DFT results

Formula, Symmetry, Theory, Volume [Å³ per atom], experiment
Ti3Sb, Pm-3n, DFT-PBEsol, 17.1, volume = 17.76 Å³/atom (diffraction)
NaLiV2O6, R3, DFT (r2SCAN), 10.2, NaLiV2O6 (C2/c): volume = 13.27 Å³/atom (diffraction)
HfCo2Be, Fm-3m, DFT (r2SCAN), 12.3, -
AuBe12, I4/mmm, DFT-PBE, 8.8, -